Simulation summary

PbSrTi2O6 in Fm-3m by PBEsol => Poisson's ratio (Voigt–Reuss–Hill average) 0.260, aggregate compressional wave velocity VP 6.991 km/s, isotropic aggregate VS 3.982 km/s, ΘD (elastic) 576.4 K
CaBiO2Cl in Cmcm by r²SCAN => calculated Eg 3.94 eV
NiFe2TcO6 in R3, #146 by r2SCAN+U => magnetization M 0.50 μ_B/atom
CaBeH4 in I4_1/amd, #141 by r²SCAN => D_calc 1.36 g/cm3, cohesive energy per atom 2.95 eV per atom
V2CoB2 in Cmmm, #65 by PBE => atomic volume 9.5 Å^3/atom
Au5Sn in R32 by PBEsol => N(E) within ~0.2 eV of EF 0.257 states/eV per atom, unscreened plasma energy averaged over polarisation directions 6.209 eV, basal-plane Drude plasma energy ħω_p 6.538 eV, free-carrier plasma energy in the c direction 5.492 eV, direction-averaged ρλ 12.77 10⁻¹⁶ Ω m², ρ0λ within the basal plane 11.38 10⁻¹⁶ Ω m²
La2PtO4 in I4/mmm, #139 by PBEsol (remark: doubtful) => N(E) within ~0.2 eV of EF 0.276 states/eV per atom
ferroelectric orthorhombic ZrO2 by r²SCAN (remark: without LO-TO splitting) => highest Γ-point phonon frequency 724 1/cm; vs experiment: ZrO2 (monoclinic, P21/c): highest zone-centre phonon = 753 cm⁻¹ (powder, Raman spectroscopy)
Rb2PdBr4 in Cmce, #64 by r2SCAN+rVV10 => atomic volume 32.9 Å^3/atom
TlAu(SeO4)2 in C2/m by r²SCAN => ε∞ (r2SCAN) 4.13
CaCu5-type SrCu5 by PBEsol => N(E) within ~0.2 eV of EF 0.493 states/eV per atom, G_VRH 36.38 GPa, VRH-averaged elastic modulus E 96.71 GPa, elastic modulus C11 124.9 GPa, elastic modulus C12 67.29 GPa, elastic modulus C13 76.25 GPa
Nb3Sb2Te5 in I-43m, #217 by r²SCAN => D_calc 7.96 g/cm3, cohesive energy per atom 4.04 eV per atom
Na9Sm6NbO16 in P2/m, #10 by HSE06 => atomic volume 14.2 Å^3/atom
Nb5B3C in Cmcm, #63 by PBEsol, quasi-harmonic to first order => αL (directional mean, 300 K, PBEsol) 5.1 ppm/K, DFT-PBEsol average linear TEC in the range 300–1000 K 6.1 ppm/K, mode-averaged Grüneisen parameter at room temperature calculated with the PBEsol functional 1.46, αV BT (300 K, PBEsol) 3.88 MPa/K
vacancy-ordered double perovskite Rb2PtI6 by HSE06 => calculated direct gap Eg^dir 1.06 eV; vs experiment: band gap = 1.33 eV (powder)
In2PSb in R-3m, #166 by PBEsol => frequency of the lowest Γ-point optical mode (negative values denote imaginary frequencies) 78.79 1/cm, phonon-limited basal-plane resistivity at room temperature 31.72 micro-ohm cm, phonon resistivity ρph parallel to c at room temperature 34.78 micro-ohm cm, electron-phonon coupling strength λ 1.317, electron mean free path at room temperature 4.072 nm